Simulation summary

## Co3Fe(PO4)4 (Pm, #6)
r2SCAN+U and HSE06 results
highest polar longitudinal frequency: 1233 cm-1

## CsLi2As (I4_1/amd, #141), (1 1 1)-oriented surface
DFT (r2SCAN) results
surface energy: 0.25 J/m²

## Sc4Ir3Ag (P4/mmm, #123)
DFT (r2SCAN) results
width of hyperbolic range: 0.00 eV
mean interband ε2 from 800 to 2500 nm: 47

## Ba2IrO4 (P4/mmm, #123)
DFT (r2SCAN) results
magnetic moment: 0.00 μB per atom

## Zr(SeO3)2 (P-3m1)
r2SCAN+rVV10 results
remark: has imaginary modes; without LO-TO splitting
highest zone-center phonon: 984 cm⁻¹

## Ti3S4 (P63/m)
DFT (r2SCAN) results
states at the Fermi level per eV per atom of its element (Ti 3d): 0.55
states at the Fermi level per eV per atom of its element (S 3p): 0.037

## A15 V3Pd (Pm-3n, #223)
DFT (r2SCAN) results
highest mode slope: 2.5 cm-1/GPa
highest mode Gruneisen parameter: 1.52
bulk modulus: 183 GPa

## HfSn2GeO8 (Cmm2, #35)
DFT (LDA) results
remark: doubtful: it includes the strain energy of another functional's geometry
formation energy: -2.49 eV per atom

## ordered Sn0.75Ge0.25O2 (Immm, #71), valence-band holes
PBEsol on HSE06 bands results
drift mobility at 300 K (a): 20 cm²/(V s)
drift mobility at 300 K (b): 23 cm²/(V s)
drift mobility at 300 K (c): 20 cm²/(V s)

## rhombohedral Ba2BiTaO6, at 2 GPa
hybrid DFT (HSE06) results
theoretical smallest direct gap: 3.593 eV
median energy of the optical transitions: 8.688 eV
experimental value: Ba2BiTaO6 (R-3): band gap = 3.2 eV (film, 40 nm, optical absorption)

## ordered ZnIn0.5Ga0.5 (Cmcm, #63)
DFT (r2SCAN) results
states at the Fermi level: 0.32 per eV per atom

## Gd3InO6 (R-3, #148)
DFT (r2SCAN) results
volume: 15.1 Å³ per atom

## SnB2O3Cl2 (P31m, #157)
r2SCAN+rVV10 results
electron effective mass: 0.71 electron masses

## CuH2C10O4F12 (P-1)
r2SCAN+rVV10 results
site moments (Cu): 0.66 μB

## InSbSe (Pm, #6), F at the Se position (F_Se), site 1b at 0.08 0.5 0.81
r2SCAN+rVV10 with HSE06 band edges results
emission width at 300 K (hole capture at charge -1): 0.32 eV

## ordered AlP0.4As0.4Sb0.2 (R3m, #160)
optB86b-vdW results
theoretical smallest direct gap: 0.799 eV

## La3Ge3Si (Imm2, #44)
DFT (r2SCAN) results
wavelength (dip in reflectance): 520 nm
reflectance (dip in reflectance): 40 %

## ordered Zn0.4Cd0.6S0.2Se0.8 (Imm2, #44), +1.5% biaxial strain in the (001) plane, other dimensions held
DFT (PBEsol) results
theoretical smallest direct gap: 0.721 eV

## Mn2FeTaO6 (R3)
r2SCAN+U results
elastic constant (C11): 316 GPa
elastic constant (C12): 155 GPa
elastic constant (C13): 120 GPa
elastic constant (C33): 244 GPa
elastic constant (C44): 71.4 GPa
elastic constant (C14): 10.4 GPa

## KAlSbH (R3m, #160)
DFT (r2SCAN) results
hole mass (harmonic mean over directions): 0.276 m_e

## AgC4N3 (Ima2)
DFT (r2SCAN) results
r2SCAN gap without the coupling: 3.70 eV

## Ba4ZrRu3O12 (R-3m, #166)
DFT (r2SCAN) results
vibrational free energy (50 K): 56 meV/atom
vibrational free energy (100 K): 53 meV/atom
vibrational free energy (200 K): 41 meV/atom
vibrational free energy (298 K): 20 meV/atom
vibrational free energy (600 K): -81 meV/atom
vibrational free energy (1000 K): -271 meV/atom

## ZrW2O8 (P2_13, #198)
optB88-vdW results
lattice constant a: 9.252 Å
experimental value: a = 9.158 Å (cubic)

## Mn3Pt (Pm-3m, #221), (1 1 1)-oriented surface, 4.1 Å film
PBEsol+DMFT results
largest lasting moment of a d shell in the paramagnet: 1.017 μB
largest instantaneous moment of a d shell: 2.371 μB
mass enhancement of the quasiparticles: 2.097